r2SCAN predicts that Sc6NbAl3 (P21/m) has an avg. Bader vol. (Sc) of 13.9 Å³, an avg. Bader vol. (Nb) of 33.0 Å³ and an avg. Bader vol. (Al) of 30.2 Å³.

r2SCAN with HSE06 band edges gives the point defect H_i in SnBaF6 (R-3, rhombohedral) (at the defect's most favorable μ limit) a formation energy (EF = Eg/2) of 0.30 eV.

r2SCAN gives Mg2Ca2GeSi (P4mm, tetragonal) (for T = 600 K) a phonon frequency below which 50% of the heat is carried for a grain size of 100 nm of 84 1/cm and a phonon frequency below which 90% of the heat is carried for a grain size of 100 nm of 194 1/cm.

PET-OMat-S (machine-learned potential) predicts that SnCoLi2S4 (I-42m, tetragonal) has a lowest zone-center optical phonon frequency (negative if imaginary) of 102.4 1/cm.

r2SCAN+U gives PuSrNa2F8 (I-4m2, tetragonal) an average QTAIM charge of Na of 0.92 e, an average QTAIM charge of Sr of 1.72 e, an average QTAIM charge of Pu of 2.79 e and an average QTAIM charge of F of -0.79 e.

r2SCAN+SOC gives W8Hg (I4/mmm) (+3.6% uniaxial strain along [001]) a density of states within about 0.2 eV of the Fermi energy of 0.563 states/eV per atom, a strain energy of 19.09 meV per atom and a σ_uniaxial (tensile > 0) of 9.982 GPa.

As measured, InAgTe2 (I-42d) has a volume of 33.02 Å³/atom (diffraction). PBEsol gives chalcopyrite InAgTe2 a volume per atom of 33.0 Å³/atom.

HSE06 predicts that IrMnCaGe2 (I-4m2, tetragonal) has a calculated energy band gap of 0.00 eV.

r2SCAN+SOC predicts that Tl4Bi2S5 (Pnma) has a valence-band spin splitting of 0.00 meV, a coefficient α of the SOC-induced valence-band spin splitting of 0.00 eV Å, an energy separation of the spin-split conduction bands of 0.00 meV and a spin-splitting strength α in the conduction band of 0.00 eV Å.

PBEsol gives Ag2Au8NbTa (P4/mmm, tetragonal) (superlattice, 2/2 stacking) a ΔHf of -0.09 eV/atom.

r2SCAN+rVV10 shifted to the HSE06 gap predicts that PbCa5Se6 (C2/m, monoclinic) has a lowest photon energy with direct absorption coefficient α_dir ≥ 1 μm⁻¹ of 3.66 eV, a calculated absorption onset relative to the band gap of 0.56 eV, a lowest photon energy with direct absorption coefficient α_dir ≥ 10 μm⁻¹ of 4.13 eV, a direct absorption coefficient at 589 nm of 0.00 per μm and a photovoltaic efficiency limit of a 0.5 μm film from direct optical transitions of 0.7 %.

r2SCAN predicts that Bi3AuCo (P21/m, monoclinic) (under biaxial strain of +2% in the (001) plane) has a unit cell dimension a of 7.923 angstrom, a b-axis lattice constant of 4.126 angstrom, a lattice constant c of 7.798 angstrom, a crystal density of 11.64 g/cm3, a mean NN distance of 2.741 angstrom and a smallest first-neighbour distance of bismuth of 2.669 angstrom.

HSE06 gives HfKCsSe3 (C2/c, monoclinic) a calculated energy band gap of 2.61 eV.

LDA predicts that Tl2GaFe3 (P4/mmm, tetragonal) has a lowest zone-center optical phonon frequency (negative if imaginary) of 62.66 1/cm.

HSE06 predicts that H_i–H_i in h-BN (remark: H_i–H_i(+2) is lower with its parts further apart) has a metastable double donor level (2+/+) above Ev of 2.06 eV and a metastable double donor level (2+/+) below Ec of 3.49 eV.

r2SCAN predicts that HfZrCSe (P-6m2) has a crystal density of 9.256 g/cm3, a mean NN distance of 2.431 angstrom, a unit cell dimension a of 3.457 angstrom, a lattice constant c of 12.50 angstrom and an average nearest-neighbor distance around Se (CN = 6) of 2.781 angstrom.